DFT results

r2SCAN+rVV10 predicts that 1T-rhodium ditelluride has a thermal expansion coefficient along the a axis at 300 K of 7.4 ×10⁻⁶ K⁻¹, an α_b (300 K) of 7.4 ×10⁻⁶ K⁻¹ and a linear thermal expansion coefficient along the c axis at 300 K of 24.0 ×10⁻⁶ K⁻¹.

As measured, TiC0.5N0.5 (alloy, Fm-3m) has a linear thermal expansion coefficient of 8.8 10⁻⁶/K (298 to 1273 K, high-temperature powder XRD). r2SCAN predicts that tetragonal Ti₂CN (P4/mmm) has a thermal expansion coefficient along the a axis at 300 K of 7.0 ×10⁻⁶ K⁻¹, an α_b (300 K) of 7.0 ×10⁻⁶ K⁻¹ and a linear thermal expansion coefficient along the c axis at 300 K of 6.6 ×10⁻⁶ K⁻¹.